As measured, ZrSi2 (Cmcm) has a volume of 16.79 Å³/atom (diffraction). At the r2SCAN+rVV10 level, tetragonal zirconium disilicide (ZrSi₂) (space group #139) shows a V/N of 16.3 Å³ per atom.